DFT results

DFT (r2SCAN) run on Ag2CuPS4 [I-4] finished: band gap pressure coefficient = 50.3 meV/GPa, theoretical volume deformation potential of the band gap a_V = -3.42 eV, theoretical volume deformation potential of the minimum direct band gap = -3.53 eV, inverse volume compressibility = 67.9 GPa
DFT (r2SCAN) run on strontium ye'elimite (Sr4Al6O12(SO4)) [I-43m] finished: band gap pressure coefficient = 51.7 meV/GPa, theoretical volume deformation potential of the band gap a_V = -4.53 eV, theoretical volume deformation potential of the minimum direct band gap = -4.78 eV, inverse volume compressibility = 87.5 GPa
r2SCAN+rVV10 run on LiPaCl6 [C2/m] finished: band gap pressure coefficient = 4.5 meV/GPa, theoretical volume deformation potential of the band gap a_V = -0.07 eV, theoretical volume deformation potential of the minimum direct band gap = -0.11 eV, inverse volume compressibility = 14.7 GPa
r2SCAN+U run on Mg2Mn(PO4)2 [P21/c] finished: band gap pressure coefficient = 12.8 meV/GPa, theoretical volume deformation potential of the band gap a_V = -0.92 eV, theoretical volume deformation potential of the minimum direct band gap = -0.98 eV, d ln M/d ln V = 0.01, inverse volume compressibility = 71.7 GPa
DFT (r2SCAN) run on CaZrF6 [Cmme] finished: band gap pressure coefficient = 13.4 meV/GPa, theoretical volume deformation potential of the band gap a_V = -1.31 eV, theoretical volume deformation potential of the minimum direct band gap = -1.31 eV, inverse volume compressibility = 97.7 GPa; vs expt.: CaZrF6 (Fm-3m): bulk modulus 37 GPa (300 K)
DFT (r2SCAN) run on Ca2BiHfO6 [R3] finished: band gap pressure coefficient = 0.6 meV/GPa, theoretical volume deformation potential of the band gap a_V = -0.07 eV, theoretical volume deformation potential of the minimum direct band gap = -0.19 eV, d ln M/d ln V = 0.13, inverse volume compressibility = 129 GPa
DFT (r2SCAN) run on Ag3Zn2F8 [C2/m] finished: band gap pressure coefficient = -29.4 meV/GPa, theoretical volume deformation potential of the band gap a_V = 0.35 eV, theoretical volume deformation potential of the minimum direct band gap = 0.39 eV, d ln M/d ln V = 0.03, inverse volume compressibility = 12.0 GPa
DFT (r2SCAN) run on Ag2ZrSe3 [P1] finished: band gap pressure coefficient = -35.5 meV/GPa, theoretical volume deformation potential of the band gap a_V = 1.60 eV, inverse volume compressibility = 45.1 GPa